First-principles data

hybrid DFT (HSE06) run on La2Ir2Ni (Immm) finished: Debye temperature from elastic constants = 185.0 K
DFT (r2SCAN) run on BaAlSn3 (P-3) finished: E_form = -0.33 eV atom⁻¹
hybrid DFT (HSE06) run on rutile MgF2 (P42/mnm), O on F's site finished: (3+/2+) defect level above the top of the valence band = 0.26 eV, (3+/2+) defect level below the bottom of the conduction band = 9.21 eV, (2+/+) defect level above the top of the valence band = 0.37 eV, (2+/+) defect level below the bottom of the conduction band = 9.10 eV, (+/0) defect level above the top of the valence band = 1.11 eV, (+/0) defect level below the bottom of the conduction band = 8.37 eV
DFT (r2SCAN) run on ScZrTa3Os5 (R3m), (0001) surface finished: γ_surf = 2.41 J/m²
hybrid DFT (HSE06) run on LiTiF5 (C2/c), F-site vacancy (VF), site (0.03, 0.26, 0.46), multiplicity 8, Wyckoff letter f (remark: further charges may be stable) finished: (+/0) defect level above the top of the valence band = 4.93 eV, (+/0) defect level below the bottom of the conduction band = 1.45 eV
DFT (r2SCAN) run on YCoC (P42/mmc), (102) surface finished: γ_surf = 1.88 J/m²
r2SCAN+rVV10 run on Nb3Ru6AlAg2 (Immm) finished: volume per atom = 14.9 Å³/atom
PET-OMAD-S (machine-learned potential) run on LuHfGe4 (Pm) finished: VRH shear modulus G = 58.75 GPa, polycrystalline Young's modulus (Hill) = 146.3 GPa, Poisson's ratio νH in the Hill approximation = 0.245, longitudinal sound speed in the polycrystalline material = 4.234 km/s, S-wave velocity of the polycrystalline material = 2.461 km/s, Debye temperature from elastic constants = 308.1 K
r2SCAN + spin-orbit coupling run on K(NH3)2NH2 (C2221) finished: spin-orbit-induced spin splitting in the valence band = 0.00 meV, magnitude of the conduction-band spin splitting = 0.00 meV
r2SCAN+rVV10 run on MoB2S4 (R3m), (0001) surface finished: γ_surf = 0.18 J/m²
DFT (PBEsol) run on Fe3Co (P4/mmm) finished: current-weighted electron mean free path at 300 K = 24 nm, spin polarisation of the current towards the majority spin = 77 %
DFT (r2SCAN) run on In2Rh2O7 (Fd-3m) finished: electron occupation of the 5s subshell per indium atom = 0.6, barycentre of the filled part of the In 5s band referenced to the Fermi energy = -5.58 eV, electron occupation of the 5p subshell per indium atom = 0.7, barycentre of the filled part of the In 5p band referenced to the Fermi energy = -4.35 eV, electron occupation of the 4d subshell per rhodium atom = 6.9, barycentre of the filled part of the Rh 4d band referenced to the Fermi energy = -3.21 eV
DFT (r2SCAN) run on Y12Ni6In (Im-3) finished: crystal density = 5.53 g/cm^3, ΔE vs. competing phases = -7 meV per atom, cohesive energy Ec = 4.54 eV atom⁻¹, total density of states (TDOS) at EF = 0.89 per eV per atom
r2SCAN+rVV10 run on Rb3Pu2HfS6 (C2/m) finished: theoretical band gap in the semiconducting spin channel = 2.83 eV
r2SCAN+rVV10 run on Rb2PuCl6 (P63mc) finished: volume per atom = 29.6 Å³/atom; vs experimental value: volume 31.11 Å³/atom (diffraction)
DFT (r2SCAN) run on YP5O14 (C2/c) finished: VB1–VB2 splitting = 0.00 eV
r2SCAN+rVV10 run on La3Mg2P2S2 (R-3m) finished: minimum plasma energy over polarizations = 0.97 eV, intermediate-to-maximum principal plasma frequency ratio = 1, integrated solar absorptance A_sol of an optically flat surface = 51 %, visible light transmittance of a film 200 nm thick = 5 %, −ε1/ε2 at 555 nm = 0.00, reflectivity at 555 nm = 12 %
DFT (r2SCAN) run on RbV5S8 (Cm), at a temperature of 600 K finished: ω at 50% κph accumulation = 54 cm^-1, ω at 90% κph accumulation = 149 cm^-1
DFT (PBEsol) run on Cs2AgBiCl6 double perovskite (remark: without LO-TO splitting) finished: highest Γ-point phonon frequency = 274 cm^-1; vs experimental value: highest zone-centre phonon 280 cm⁻¹ (single crystal, Raman spectroscopy at 532 nm)
hybrid DFT (HSE06) run on BaSnS3 (Pnma), Ho on Ba's site (remark: further charges may be stable; 4f levels left out) finished: (+/0) defect level above the top of the valence band = 1.65 eV, (+/0) defect level below the bottom of the conduction band = 0.04 eV
DFT (r2SCAN) run on AgAuSe2 (P21/c) finished: elastic constant C44 = 18.2 GPa, elastic constant C55 = 21.1 GPa, elastic constant C66 = 24.9 GPa, elastic constant C15 = -6.5 GPa, elastic constant C25 = 1.4 GPa, elastic constant C35 = -16.5 GPa
PET-OMat-S (machine-learned potential) run on ZrIrCo4 (F-43m) finished: longitudinal sound speed in the polycrystalline material = 5.144 km/s, S-wave velocity of the polycrystalline material = 2.641 km/s, Debye temperature from elastic constants = 374.6 K
DFT (r2SCAN) run on zircon-type HoVO4 finished: NN V–O separation = 1.71 angstrom, NN Ho–O separation = 2.28 angstrom
DFT (r2SCAN) run on BaIr2In9 (P6/mmm) finished: average self-force constant of Ba = 23 N/m, average self-force constant of Ir = 202 N/m, average self-force constant of In = 97 N/m